{"compound": "rhombohedral ThB2C", "space_group": "R-3m, rhombohedral", "method": "r2SCAN+rVV10", "density [g/cm³]": 8.94, "energy above competing phases [meV/atom]": -8, "cohesive energy [eV/atom]": 7.27, "states at Fermi level [per eV per atom]": 0.17}
{"compound": "rhombohedral AlBP2", "space_group": "R3m, rhombohedral", "method": "PBEsol on HSE06 bands+SOC", "electron mobility at 300 K (mean over directions) [cm²/(V s)]": 460.0, "electron mobility at 300 K (in the basal plane) [cm²/(V s)]": 392.8, "electron mobility at 300 K (along c) [cm²/(V s)]": 594.4}
{"compound": "cubic intermetallic ZnGa2", "space_group": "Fm-3m, cubic", "method": "DFT (LDA)", "density of states within about 0.2 eV of the Fermi level [states/eV per atom]": 0.323}
{"compound": "hexagonal TiB2", "method": "DFT-r2SCAN", "density of states within about 0.2 eV of the Fermi level [states/eV per atom]": 0.126}
{"compound": "AlB2-type MgB2", "space_group": "P6/mmm, hexagonal", "system": "+0.8% uniaxial strain along [0001]", "method": "DFT-r2SCAN", "resistivity from phonons at 300 K (in the basal plane) [μΩ cm]": 6.820, "resistivity from phonons at 300 K (along c) [μΩ cm]": 6.656, "electron-phonon coupling constant λ": 0.693, "electrons' mean free path at 300 K [nm]": 17.96, "experiment": "unstrained MgB2 (P6/mmm): resistivity 9.6 μΩ cm (polycrystal, 300 K), electron–phonon coupling constant 0.89 (polycrystal, 87.7% dense, by McMillan's formula, McMillan formula with Tc = 39 K)"}
{"compound": "cubic intermetallic TiNi2Be", "space_group": "Fm-3m, cubic", "method": "DFT-PBE", "magnetic moment [μB per atom]": 0.00}
{"compound": "W3MoS6Se2", "space_group": "Cm", "system": "sheet, 1 layer", "method": "PBE+D3(BJ)", "cleavage energy [J/m²]": 0.55}
{"compound": "cubic Al", "space_group": "Fm-3m, cubic", "system": "at 15 GPa", "method": "DFT-PBEsol", "phonon-limited resistivity at 300 K [μΩ cm]": 1.4, "experiment": "Al (Fm-3m) at ambient pressure: resistivity 2.65 μΩ cm (polycrystal, 293 K, handbook value)"}
{"compound": "tetragonal europium rhodium hydride (Eu2RhH4)", "space_group": "I4/mmm, tetragonal", "method": "DFT-r2SCAN", "magnetic moment [μB per atom]": 1.97}
{"compound": "tetragonal thorium scandium antimonide (ThScSb)", "space_group": "P4/nmm, tetragonal", "method": "r2SCAN+rVV10", "bulk modulus [GPa]": 87}
{"compound": "tetragonal lanthanum palladium boride (La2Pd6B)", "space_group": "P4/mmm, tetragonal", "method": "DFT-r2SCAN", "root-mean-square Fermi velocity [10⁵ m/s]": 4.11, "ratio of the middle to the lowest plasma frequency": 2.0}
{"compound": "LiCu3S2", "space_group": "R3m", "method": "DFT-HSE06", "theoretical least direct gap [eV]": 0.95, "density [g/cm³]": 5.00}
{"compound": "BiSb5Se6Te3", "system": "sheet", "method": "DFT-PBEsol", "remark": "doubtful: it includes the strain energy of another functional's geometry", "formation energy [eV per atom]": -0.18}
{"compound": "monoclinic potassium lutetium scandium sulfide (K2LuScS4)", "space_group": "P2/c, monoclinic", "method": "DFT-r2SCAN", "electron effective mass [electron masses]": 0.73}
{"compound": "BaNi2Ge", "space_group": "Pmmn", "method": "DFT-r2SCAN", "density [g/cm³]": 6.64, "energy above competing phases [meV/atom]": 19, "cohesive energy [eV/atom]": 4.20, "states at Fermi level [per eV per atom]": 0.48}
{"compound": "trigonal GeSi2", "space_group": "P3m1, trigonal", "method": "DFT-r2SCAN", "theoretical smallest direct gap [eV]": 0.935}
{"compound": "tetragonal Rb2PdI2Br4", "space_group": "I4/mmm, tetragonal", "method": "r2SCAN+rVV10", "volume [Å³ per atom]": 33.2, "experiment": "volume 35.45 Å³/atom (diffraction)"}
{"compound": "rhombohedral lead manganese fluoride (PbMnF6)", "space_group": "R-3m, rhombohedral", "method": "r2SCAN+U", "largest atomic moment [μB]": 2.49, "magnetisation [T]": 0.00, "lead of parallel spins over the best other order [meV per magnetic atom]": -1}
{"compound": "trigonal intermetallic MgMn2Bi2", "space_group": "P-3m1, trigonal", "method": "r2SCAN+rVV10", "volume [Å³ per atom]": 25.6}
{"compound": "KAsF6", "space_group": "R-3m", "method": "DFT-PBEsol", "theoretical band gap [eV]": 4.98}
{"compound": "SrOsOF4", "space_group": "C2/c", "method": "DFT-r2SCAN", "volume [Å³ per atom]": 15.9}
{"compound": "cubic intermetallic LiPtSn", "space_group": "F-43m, cubic", "method": "DFT-r2SCAN", "share of sunlight that a flat surface absorbs [%]": 24, "plasmonic quality −ε1/ε2 at 633 nm": 2.14, "reflectance at 633 nm [%]": 82, "transmittance of daylight through a film 10 nm thick [%]": 45, "contrast of the reflectance between polarisations at 633 nm [points]": 0, "ratio of the second-greatest to the greatest of the three principal plasma energies": 1}
{"compound": "orthorhombic Na2CdSiO4", "space_group": "Pmn21, orthorhombic", "method": "DFT-r2SCAN", "electronic permittivity": 2.78, "lowest optical vibration at Γ [cm⁻¹]": 64, "highest vibration at Γ, with the longitudinal shift [cm⁻¹]": 967}
{"compound": "Li2ZrN2", "space_group": "P-3m1", "system": "+1.6% biaxial strain in the (0001) plane", "method": "DFT-r2SCAN", "electron effective mass [electron masses]": 0.85}